Calculated properties

orthorhombic BaSrBr2I2 in No. 74
functional: HSE06
theoretical bandgap energy: 4.69 eV

tetragonal YTi2Rh3 in No. 123, in the YHf2Rh3 lattice
functional: HISS+SOC
theoretical bandgap energy: 0.00 eV

orthorhombic Li4MgCd2ZnTe4Br4 in No. 26
functional: r2SCAN
theoretical bandgap energy: 1.88 eV

Ba3Cu2PuO9 in C2/m
functional: HSE06
theoretical bandgap energy: 1.91 eV

monoclinic Ga2AlN3 in No. 8, Cm ordering, 50% unlike pairs
functional: r²SCAN+rVV10
theoretical bandgap energy: 3.07 eV
observed: Ga2AlN3 (alloy, P63mc): band gap = 4.09 eV (film, photoluminescence peak)

YSc2InN4 in Imma
functional: HSE06
theoretical bandgap energy: 1.88 eV

monoclinic In2TiSe3 in No. 11
functional: MGGAC
theoretical bandgap energy: 0.00 eV

rhombohedral CaMgSbI in No. 166, 2D form, 2-layer slab
functional: HSE06+D3
theoretical bandgap energy: 2.08 eV

orthorhombic Ca2Ag5Al4 in No. 69
functional: r2SCAN
theoretical bandgap energy: 0.00 eV

triclinic P2Br4 in No. 2
functional: HSE06
theoretical bandgap energy: 2.90 eV

orthorhombic PbTiO3 in No. 62, in the CaTiO3 lattice
functional: r2SCAN
theoretical bandgap energy: 1.67 eV

trigonal K3BrI2 in No. 164
functional: HSE06
theoretical bandgap energy: 4.81 eV

tetragonal Tl2HgSiSe4 in No. 121
functional: GW (G0W0 from r²SCAN)
theoretical bandgap energy: 1.74 eV

Lu4Hf3O12 in P-1
functional: HSE06
theoretical bandgap energy: 6.14 eV

orthorhombic Nb5Se in No. 65, spin-unpolarized
functional: r2SCAN
theoretical bandgap energy: 0.00 eV

monoclinic MnTiO4 in No. 13
functional: HSE06
theoretical bandgap energy: 2.97 eV

chalcopyrite MgSiP2, +3% [100] uniaxial strain
functional: LDA
theoretical bandgap energy: 1.14 eV
observed: unstrained MgSiP2 (chalcopyrite, I-42d): band gap = 2.34 eV (UV-vis-NIR transmittance)

C5H4N2O3S2 in P-1, -3.6% biaxial strain in the (001) plane
functional: r2SCAN
theoretical bandgap energy: 2.28 eV

tetragonal TaO in No. 119
functional: rSCAN
theoretical bandgap energy: 0.00 eV

orthorhombic AgSnTlS3 in No. 63, +1.6% equibiaxial strain in (001)
functional: HSEsol
theoretical bandgap energy: 0.91 eV

orthorhombic PbAl2O4 in No. 40
functional: HSE06
theoretical bandgap energy: 4.96 eV

iseite (Mn2Mo3O8)
functional: HSE06
theoretical bandgap energy: 2.63 eV

monoclinic Pd5Ag2 in No. 15
functional: r²SCAN+rVV10
theoretical bandgap energy: 0.00 eV

trigonal Hf3SeTe5 in No. 156
functional: HSE12s
theoretical bandgap energy: 0.00 eV